Simulation summary

Within r2SCAN meta-GGA, AlN (0001) contacted by TiZn3 is found to have an interface energy of 1.66 J/m².

K2ReCl6 in P4/mnc was studied in r2SCAN+rVV10, where its formation energy equals -1.64 eV per atom. Experiment gives K2ReCl6 (Fm-3m) a formation enthalpy of -1333 kJ/mol (solution thermochemistry).

Within DFT-LDA, Sr3CaSe4 in No. 221 is found to have a calculated band gap of 2.14 eV.

Within r2SCAN+rVV10, Tl2Sr2US6 in C2/m is found to have an electron density of states mass of 25 m_e, an effective density of conduction states at 300 K of 3.1e+21 per cm³, a distance to the next conduction band of 0.22 eV, a hole mass of 1.3 m_e, a hole density of states mass of 4.6 m_e and an effective density of valence states at 300 K of 2.4e+20 per cm³.

Within r2SCAN+rVV10, PtGeF6 in C2/m is found to have a bulk modulus of 41 GPa.

Within ensemble Monte Carlo (on r2SCAN's valleys corrected by HSE06), y-Y2Si2O7 is found to have a fall of the electrons' velocity between the field of its maximum and twice that field of 42 %, a maximum drift velocity of electrons of 1.61 10⁷ cm/s, a field at which electrons reach 90% of their maximum velocity of 520 kV/cm, an electron mobility along the field by Monte Carlo of 82 cm²/(V s), a field at the electrons' peak velocity of 770 kV/cm and a mean energy of electrons at 300 kV/cm of 0.071 eV.

Within r2SCAN shifted to the HSE06 gap, PtSnO4 in No. 109 is found to have a calculated onset above band gap of 0.35 eV, an onset of direct absorption at 10 per μm of 3.48 eV, a direct absorption at 589 nm of 0.00 per μm and an efficiency of an ideal solar cell 0.5 μm thick by direct absorption of 4.8 %.

Within r2SCAN+rVV10, KTb(C2O4)(SO4)·H2O in No. 14 is found to have a distance to the next valence band of 0.00 eV.

Within r2SCAN+U, Na3Ti2VO6 in No. 2 is found to have a hole mass (at 4° from [01−1]) of 33 m_e.

Ca3Ag2Si4 in C2/m was studied in r2SCAN meta-GGA, where its formation energy equals -0.44 eV per atom.

Zr6AuBi2 in No. 189 was studied in r2SCAN meta-GGA, where its calculated band gap equals 0.00 eV.

Within r2SCAN meta-GGA, BaSrCa2Ag2 in Amm2 (1 + 1 superlattice) is found to have a density of states within about 0.4 eV of the Fermi level of 0.866 states/eV per atom.

Within HSEsol, TlZnI3 in No. 12 is found to have a calculated band gap of 3.59 eV.

Within r2SCAN meta-GGA, V7Fe17Ga4Al4 in No. 139 is found to have a volume of 12.1 Å³ per atom.

SrSnGeO5 in C2/c was studied in r2SCAN meta-GGA, where its electron Frohlich coupling equals 2.00, its electron polaron binding equals 110 meV, its electron polaron mass equals 0.51 m_e, its hole Frohlich coupling equals 6.95 and its mean longitudinal polar phonon equals 53 meV.

the AlN/InxGa1−xN (x = 0.0625) heterojunction, pseudomorphic on In0.1875Al0.8125N(0001) was studied in HSE06 with spin–orbit coupling (remark: this method failed a lab check: barrier for holes), where its hole barrier from the first layer into the second equals -0.547 eV.